1. Mg8AuZn2 in Immm: r²SCAN EFG Vzz (Zn) 1.12 ×10²¹ V/m², (Vxx − Vyy)/Vzz at the Zn site 0.82, Zn quadrupolar coupling constant CQ (absolute value) 3.32 MHz, highest-frequency Zn NQR line 0.904 MHz
2. GdY2N3 in P-3m1: r²SCAN saturation magnetisation μ_0M_s 0.91 T
3. Ni (nickel), +1% (110) biaxial strain: GGA-PBEsol average DOS within approximately ±0.2 eV of the Fermi level 1.705 states/eV per atom, Fermi velocity averaged over the Fermi surface 2.766 10⁵ m/s, spin polarisation near the Fermi level -80.17 %, maximum spin magnetic moment on a single atom 0.615 Bohr magnetons, magneto-crystalline anisotropy energy per atom (positive values indicate an easy axis) 0.019 meV atom⁻¹, Ku 0.287 MJ/m³; vs experimental value: unstrained Ni (Fm-3m): ordered moment = 0.62 μB (for Ni, neutron scattering), magnetic anisotropy constant = -0.0047 MJ/m³ (single crystal, 298 K, K1)
4. Ti2V2Ga in C2/m: r²SCAN distance between nearest vanadium atoms 2.52 Å, dNN(Ti–V) 2.63 Å, dNN(V–Ga) 2.75 Å